According to r2SCAN+rVV10 and r2SCAN, hexagonal CdS (P63mc) has a maximum longitudinal piezoelectric stress coefficient of 0.45 C m⁻², a maximum longitudinal piezoelectric strain coefficient of 9.5 pC/N, a largest shear piezoelectric modulus d of 15.1 pC/N, an absolute value of the hydrostatic piezoelectric charge coefficient of 0.1 pC/N, a maximum longitudinal piezoelectric voltage coefficient of 111 mV m/N and a maximum thickness-mode electromechanical coupling coefficient k_t² of 2.6 %.
At the r2SCAN+rVV10 level, tetragonal Ba4Pd (I4/mmm) shows a theoretical density of 4.10 g/cc, an E_compound − E_competing phases of 8 meV atom⁻¹, a cohesive energy of the solid of 2.92 eV/atom and a N(E_F) of 0.62 per eV per atom.
At the r2SCAN meta-GGA level, tetragonal CuPd5Sc4 (P4/mmm) shows an interband part of Im ε(ω) at a photon energy of 0.5 eV of 47, an interband part of Im ε(ω) at a photon energy of 0.75 eV of 25, an interband part of Im ε(ω) at a photon energy of 1 eV of 19, an interband part of Im ε(ω) at a photon energy of 1.25 eV of 12, an interband part of Im ε(ω) at a photon energy of 1.5 eV of 9.4 and an interband part of Im ε(ω) at a photon energy of 2 eV of 8.7.
At the r2SCAN+rVV10 with HSE06 band edges level, Cd on Ag's site in SrLaAgSe2S (Cmcm) (in the growth that favours it most) (remark: further charges may be stable) shows a formation energy (charge +1, Fermi level at VBM) of -0.29 eV.
At the r2SCAN meta-GGA level, rhombohedral BiLaO6Ra2 (R-3) shows an energy above the convex hull of 0.0 meV atom⁻¹, a cohesive energy of the solid of 5.17 eV/atom, a theoretical density of 8.45 g/cc and a ΔH_f (incl. SOC) of -2.502 eV/atom.
At the r2SCAN+rVV10 level, trigonal Au3RbS2 (P-3m1) shows an upper limit of the phonon spectrum of 343 cm⁻¹, a highest LO phonon frequency at Γ of 342 cm⁻¹, an average phonon frequency ⟨ω⟩ of 137 cm⁻¹, a Debye temperature from the first moment of the phonon density of states of 262 K, a largest phonon band gap of 171 cm⁻¹ and a zero-point energy (ZPE) of 25.4 meV atom⁻¹.
At the r2SCAN meta-GGA level, NaSiBO4 (P63) shows a mean Bader basin volume V_Bader of Na of 8.2 Å3, a mean Bader basin volume V_Bader of Si of 2.7 Å3, a mean Bader basin volume V_Bader of B of 1.1 Å3 and a mean Bader basin volume V_Bader of O of 14.9 Å3.
According to DFT (PBEsol), GeAs5 (C2/m) (remark: doubtful: the cell and its end members may not have kept one structure) has a ΔE_mix vs. R-3m Ge and R-3m As of -18.93 meV atom⁻¹.
At the r2SCAN+rVV10 level, monoclinic BrLiO3 (P21) shows a conduction-band effective mass along b of 3.3 m0, an effective electron mass at 13° to the [101] direction of 7.7 m0 and an effective electron mass at 13° to the [10−1] direction of 8.3 m0.
According to r2SCAN+rVV10, orthorhombic AuInS2 (Ibam) has a K/G of 2.20, a longitudinal speed of sound of 2.69 km/s, a shear-wave speed c_s of 1.43 km/s, a Debye velocity of 1.60 km/s, a Debye temperature θ_D of 165 K and a κ_ph,min of 0.37 W m-1 K-1.
At the r2SCAN meta-GGA level, trigonal O14Rb3V5 (P31m) shows a C11 of 132 GPa, a C12 of 70.3 GPa, a C13 of 21.6 GPa, a C33 of 26.0 GPa, a C44 of 17.4 GPa and a C15 of -1.0 GPa.
At the r2SCAN+rVV10 level, Fm-3m Pd(111) on Cc Cu2SiS3(010), fit 2 shows a shortest interfacial contact distance of 2.25 Å and a dipole potential step across the interface of 0.290 eV.
According to BEEF-vdW, RbKCaH4 (I4mm) has a second-order elastic constant C33 of 34.80 GPa, a second-order elastic constant C44 of 11.99 GPa, a Poisson's ratio (Voigt–Reuss–Hill average) of 0.209, an isotropic aggregate V_P of 4.387 km/s, a transverse wave speed c_T in a polycrystalline solid of 2.660 km/s and a Debye temperature (elastic) of 315.9 K.
At the r2SCAN meta-GGA level, MnCo5 (P4/mmm) shows a mean atomic volume of 11 Å³ per atom.
According to r2SCAN meta-GGA, orthorhombic Na2O7TeU (Ama2) has an electron density-of-states effective mass of 20 m0, an effective density of states at the conduction band edge at 300 K of 2.3e+21 cm^-3, an energy separation to the next conduction band of 0.00 eV, a m_h* of 8.4 m0, a m_dh* of 13 m0 and a 300 K effective density of valence-band states N_V of 1.1e+21 cm^-3.
At the r2SCAN meta-GGA level, a Ge atom occupying an Al lattice site (GeAl) (next to 1 As and 3 P) in monoclinic Al3AsB2P4 (Cm) (1 of 21 replaced) (remark: doubtful) shows a substitution energy of 1.9 eV.
At the r2SCAN+U and HSE06 level, rhombohedral Mg5Ni3O8 (R-3m) shows an ε_s of 10.
At the r2SCAN meta-GGA level, tetragonal Ir2PtRh (P4mm) (remark: metallic, and in good metals electrons carry most of the heat) shows a K/G of 1.89, a longitudinal speed of sound of 5.27 km/s, a shear-wave speed c_s of 2.94 km/s, a Debye velocity of 3.27 km/s, a Debye temperature θ_D of 401 K and a κ_ph,min of 1.1 W m-1 K-1.
According to r2SCAN meta-GGA, orthorhombic HfMg2Zr4 (Cmmm) has a maximum ρλ over the transport axes of 38.5 ×10⁻¹⁶ Ω m².
According to MACE-MPA-0 (machine-learned potential), cubic BaBiCdNa (F-43m) has an incompressibility of 21 GPa.
At the r2SCAN+rVV10 level, monoclinic BrClFrH (Pm) shows an energy above the convex hull of 28 meV atom⁻¹, a theoretical density of 3.81 g/cc and a ΔH_f (incl. SOC) of -1.291 eV/atom.
According to r2SCAN meta-GGA, orthorhombic SmZn3 (Pnma) has an absorption cross section per particle volume (C_abs/V) for a small sphere immersed in water, 400 to 700 nm of 14 μm²/μm³ and an absorption cross section per particle volume (C_abs/V) for a small sphere immersed in water, 700 to 1350 nm of 4.9 μm²/μm³.
According to HSE06 hybrid DFT, a Te atom occupying a Se lattice site (TeSe) in tetragonal HgSe4SnTl2 (I-42m) (25% Te substitution) has a calculated maximum gap around the Fermi energy of 1.192 eV and a calculated highest occupied to lowest unoccupied eigenvalue gap of 1.192 eV. Experimentally, undoped HgSe4SnTl2 (I-42m) has a band gap of 1.26 eV.
According to r2SCAN + spin-orbit coupling, electrons in triclinic Ag2AsO6V (P-1) has a thermopower S with 1e+18 carriers/cm³ at 300 K of -711 μV K⁻¹, a thermopower S with 1e+19 carriers/cm³ at 300 K of -512 μV K⁻¹, a thermopower S with 1e+20 carriers/cm³ at 300 K of -314 μV K⁻¹ and a thermopower S with 1e+21 carriers/cm³ at 300 K of -114 μV K⁻¹.
According to r2SCAN meta-GGA, an orthorhombic GdSn(101) slab (Cmcm) has a WF of 3.9 eV.
At the HSE06 hybrid DFT level, tetragonal AsMg4P2Rb (P4/mmm) shows a calculated energy band gap of 1.8 eV.
At the WC level, SrPbF6 (Fm-3m) (remark: doubtful) shows an orientationally averaged effective hole mass (harmonic average) of 5.774 m0.
At the HSE06 + spin-orbit coupling level, orthorhombic BaSeTe (Imm2) shows an intrinsic Seebeck coefficient at 300 K of 5 μV K⁻¹, an intrinsic Seebeck coefficient at 600 K of -8 μV K⁻¹ and an intrinsic Seebeck coefficient at 900 K of -13 μV K⁻¹.
At the r2SCAN meta-GGA level, orthorhombic ordered K0.5Li0.5O (Cmme) shows an E_form of -1.3 eV/atom.
At the HSE06 hybrid DFT level, Li4TiO4 (Cmcm) shows a calculated energy band gap of 6.5 eV.
According to HSE06 hybrid DFT, the Zn 2p3/2 core level of chalcopyrite-type GeP2Zn has a core-level binding energy referenced to the VBM of 1018.34 eV.
At the r2SCAN+U level, cubic CuNi2O4 (Fd-3m) (remark: metallic, and in good metals electrons carry most of the heat) shows a K/G of 5.83, a longitudinal speed of sound of 6.20 km/s, a shear-wave speed c_s of 2.32 km/s, a Debye velocity of 2.63 km/s, a Debye temperature θ_D of 367 K and a κ_ph,min of 1.3 W m-1 K-1.